Q: What does r²SCAN+rVV10 and r²SCAN give for monoclinic ordered CdSnAs0.5P1.5 (space group C2, No. 5)?
A: The maximum e33 over all directions is 0.10 C/m2, the longitudinal piezoelectric d constant maximised over direction is 1.2 pC/N, the max. shear d coefficient is 2.8 pC/N, the hydrostatic piezoelectric strain coefficient (magnitude) is 0.2 pC/N, the piezoelectric voltage constant g33 maximized over crystal orientation is 9.9 mV m/N and the highest electromechanical coupling constant K² (thickness mode) is 0.1 %.

Task: estimate the HSE06 result for rhombohedral MnAsTe2 (space group R-3m, No. 166) (superlattice period 1 + 1).
Answer: computed band gap Eg 0.00 eV

Task: estimate the r²SCAN result for SrCaAs2 (space group P-6m2).
Answer: frequency of the highest optical mode at Γ in the computed cell 229.5 cm⁻¹

Task: estimate the r²SCAN result for hexagonal PbCaLi (space group P-6m2, No. 187).
Answer: cell volume per atom 25.8 Å^3/atom
In experiments on PbCaLi (P-6m2), the volume is 25.73 Å³/atom (293 K, diffraction).

Task: estimate the r²SCAN result for tetragonal LaYAs2O8 (space group I-4, No. 82).
Answer: cell volume per atom 12.5 Å^3/atom

Task: estimate the r²SCAN+rVV10 with HSE06 band edges result for the tetragonal MgF2(100)/orthorhombic Si2CN4(100) heterojunction.
Answer: valence band discontinuity ΔEv (positive if higher in the film) -3.58 eV and conduction band discontinuity ΔEc (positive if higher in the film) 0.287 eV

Q: What does r²SCAN give for orthorhombic AlNiMgLa (space group Cmc21, No. 36)?
A: The number of electrons in occupied 3p states per Al atom is 2.6 and the normalized first moment of the occupied Al 3p projected density of states about EF is -2.24 eV.

Q: What does r²SCAN with HSE06 band edges give for the Cd_{i} defect in orthorhombic ordered Cd0.5Zn0.5S (space group Pmc21, No. 26) (remark: further charges may be stable)?
A: The N_unpaired (q = +2) is 0.00, the N_unpaired (q = +1) is 1 and the N_unpaired (q = 0) is 0.00.

Q: What does r²SCAN+U give for monoclinic Co3Rb2F8 (space group C2/m, No. 12)?
A: The computed band gap Eg is 3.71 eV.

Q: What does r²SCAN give for cubic GaNaCs2Br6 (space group Fm-3m, No. 225)?
A: The lowest optical phonon frequency at Γ (imaginary shown as negative) is 25.93 cm⁻¹, the orientationally averaged electronic relative permittivity εr,∞ is 3.228, the long-wavelength refractive index n∞ averaged over polarisation directions is 1.797 and the birefringence n∥ − n⊥ relative to the optic axis is 0.000.

Q: What does r²SCAN give for hexagonal SnHf4C2P (space group P-6m2, No. 187)?
A: The Hf 5d partial density of states at the Fermi level per eV per Hf atom is 0.37, the Sn 5s partial density of states at the Fermi level per eV per Sn atom is 0.009, the Sn 5p partial density of states at the Fermi level per eV per Sn atom is 0.080, the C 2p partial density of states at the Fermi level per eV per C atom is 0.030 and the P 3p partial density of states at the Fermi level per eV per P atom is 0.050.

Q: What does r²SCAN give for tetragonal ZnNi2Ta (space group P4/mmm, No. 123)?
A: The real part of the dielectric function at 633 nm is -6.5 and the imaginary relative permittivity (2nk) at 633 nm is 20.

Q: What does r²SCAN give for tetragonal ordered Sr0.5Ca0.5CrO4 (space group I-4m2, No. 119) (at 300 kelvin)?
A: The median group velocity of heat-carrying phonons is 3.1 km/s.

Task: estimate the r²SCAN+U result for triclinic Ba2MnAs2O8 (space group P-1, No. 2).
Answer: hole effective mass along a direction 8° from [1−10] 14 mₑ

Task: estimate the r²SCAN result for hexagonal Ga2InMg3Ca3 (space group P-62m, No. 189).
Answer: DOS at EF 0.50 per eV per atom

Q: What does HSE06 give for monoclinic ScBaSe3 (space group C2/m, No. 12)?
A: The computed band gap Eg is 2.27 eV.

Task: estimate the HSE06+D3 result for orthorhombic GaAgTeSe (space group I212121, No. 24).
Answer: cell volume per atom 26.5 Å^3/atom

Task: estimate the r²SCAN result for Pt8Zn2Ge (space group C2/m).
Answer: hyperbolic window width 0.00 eV and mean imaginary part of the interband dielectric function from 800 to 2500 nm 51

Q: What does r²SCAN+rVV10 give for monoclinic CrCs8As14O4 (space group C2, No. 5)?
A: The net magnetic moment μ is 0.00 Bohr magnetons per atom.

Q: What does r²SCAN+rVV10 give for orthorhombic Cs2Te (space group Pnma, No. 62)?
A: The single-axis rms displacement u_rms (Cs, 298 K) is 0.223 angstrom and the single-axis rms displacement u_rms (Te, 298 K) is 0.197 angstrom.

Q: What does HSE06 give for the Zr_{i} defect in ordered Hf0.5Zr0.5O2 (space group Cmmm, No. 65) (remark: further charges may be stable)?
A: The E(4+/3+) - E_VBM is 3.64 eV, the E_CBM - E(4+/3+) is 1.67 eV, the E(3+/2+) - E_VBM is 3.67 eV, the E_CBM - E(3+/2+) is 1.63 eV, the E(2+/0) - E_VBM is 4.48 eV and the E_CBM - E(2+/0) is 0.82 eV.

Task: estimate the HSE06 result for the (Sn_{Zn} + H_{i}) complex in wurtzite ZnO (remark: Sn_Zn–H_i(+3) is lower with its parts further apart).
Answer: metastable E(3+/2+) - E_VBM 2.02 eV and metastable E_CBM - E(3+/2+) 0.51 eV

Task: estimate the r²SCAN result for Li4Ge5O12 (space group P-1).
Answer: ΔEf -2.00 eV/atom

Task: estimate the r²SCAN result for rhombohedral Mn9Ta2Zr (space group R-3m, No. 166).
Answer: ρλ along the worst axis 53.9 ×10⁻¹⁶ Ω m²

Task: estimate the r²SCAN result for tetragonal TiGaN (space group P4/nmm, No. 129).
Answer: cell volume per atom 12.7 Å^3/atom

Task: estimate the HSE06 result for RbNaCd2Sb2 (space group P-3m1).
Answer: computed band gap Eg 0.38 eV

Q: What does r²SCAN+rVV10 give for triclinic C22H24Cl2Cu2F2N4O12 (space group P-1, No. 2)?
A: The net magnetic moment μ is 0.00 Bohr magnetons per atom.

Task: estimate the r²SCAN+rVV10 result for a tetragonal Sn(100)/rhombohedral GeSb2Te4(0001) junction (remark: this method failed a lab check: work of separation).
Answer: interfacial work of separation 0.44 J/m2

Q: What does r²SCAN with HSE06 band edges give for the Dy_{i} defect in rhombohedral DyOF (under the most favorable growth conditions for the defect)?
A: The ΔEf(q = +3) with the Fermi energy at the VBM is -8.57 eV, the ΔEf(q = +2) with the Fermi energy at the VBM is -4.39 eV, the ΔEf(q = +1) with the Fermi energy at the VBM is 0.16 eV, the ΔEf(q = 0) with the Fermi energy at the VBM is 5.63 eV and the ΔEf(q = -1) with the Fermi energy at the VBM is 11.46 eV.

Task: estimate the PET-OMat-S (machine-learned potential) result for the (10-11) surface of AlB2-type CrB2 (space group P6/mmm) (3.9 Å film).
Answer: surface formation energy 1.88 J/m2

Task: estimate the optB88-vdW result for CdCl2-type CoCl2.
Answer: ΔEf -0.80 eV/atom
In experiments on it, the formation enthalpy is -313 kJ/mol (298 K, assessed thermochemical data).

Task: estimate the r²SCAN result for monoclinic NaYPO4F (space group C2/m, No. 12).
Answer: ΔEf -3.21 eV/atom